Q: What does PBEsol give for AgCuAl<sub>3</sub> (P3m1, No. 156)?
A: The lowest optical-branch frequency at the BZ center (negative for an imaginary mode) is 94.33 1/cm, the phonon contribution to the basal-plane electrical resistivity at 300 K is 11.37 μΩ·cm, the ρ<sub>ph</sub>(300 K) along c is 13.88 μΩ·cm, the λ is 0.371 and the mean free path of electrons at 300 K is 11.95 nm.

Q: What does r²SCAN give for TiTcC<sub>2</sub> (P6<sub>3</sub>/mmc, No. 194) (remark: the magnetic order is undecided)?
A: The maximum local magnetic moment is 0.29 μB, the magnetization is 0.13 T, the magnitude of the spin polarisation P at the Fermi energy is 37 % and the energy advantage of parallel spin alignment over the best alternative arrangement is 3.5 meV per magnetic atom.

Experiment gives unstrained BaS (NaCl type, Fm-3m) a smallest direct gap of 3.94 eV (single crystal, 2 K, direct gap at X point).
Task: estimate the PBEsol result for rock-salt barium monosulfide (Fm-3m, No. 225) (-1% biaxial strain in the (001) plane).
Answer: calculated lowest direct band-gap energy E<sub>dir</sub> 2.034 eV

Task: estimate the r²SCAN result for Ba<sub>2</sub>BeH<sub>6</sub> (P3m1, No. 156).
Answer: crystallographic density D<sub>x</sub> 3.37 g/cm³ and crystal binding energy relative to isolated atoms 2.95 eV/atom

When La2O3 (Ia-3) at ambient pressure is measured, the volume is 18.62 Å³/atom (diffraction).
Task: estimate the PBEsol+D3(BJ) result for hexagonal lanthanum sesquioxide (P-3m1, No. 164) (at 2.5 GPa).
Answer: mean atomic volume 15.3 Å3/atom

As measured, unstrained GaAs (F-43m) has a volume of 22.59 Å³/atom (diffraction).
Task: estimate the PET-MAD-S 1.6+D3(BJ) (machine-learned potential) result for zinc-blende GaAs (F-43m) (+4.5% biaxial strain in the (001) plane).
Answer: mean atomic volume 23.5 Å3/atom

Task: estimate the PBE result for Sc<sub>2</sub>FeIr<sub>3</sub> (P-3m1, No. 164).
Answer: maximum local magnetic moment 3.24 μB, magnetization 0.53 T, magnitude of the spin polarisation P at the Fermi energy 62 % and energy advantage of parallel spin alignment over the best alternative arrangement 21 meV per magnetic atom

Q: What does PBEsol give for cubic lutetium dihydride?
A: The lowest optical-branch frequency at the BZ center (negative for an imaginary mode) is 997.0 1/cm, the λ is 0.271 and the mean free path of electrons at 300 K is 11.77 nm.

Experiment gives NaNbO3 (orthorhombic, Pbcm) a density of 4.55 g/cm³.
Q: What does r2SCAN+U give for rhombohedral sodium metaniobate (R3c, No. 161)?
A: The crystallographic density D<sub>x</sub> is 4.55 g/cm³ and the energy relative to the most stable decomposition products is -51 meV/atom.

When unstrained InP (zincblende, F-43m) is measured, the band gap is 1.34 eV (300 K, direct).
Q: What does PBEsol give for indium monophosphide (+1.5% biaxial strain in the (111) plane)?
A: The calculated energy gap is 0.35 eV.

Q: What does r²SCAN give for CaNiPN (P4/nmm, No. 129)?
A: The mean atomic volume is 13.4 Å3/atom.

Q: What does r2SCAN+U give for K2AgCoF6 (Fm-3m)?
A: The crystallographic density D<sub>x</sub> is 3.89 g/cm³.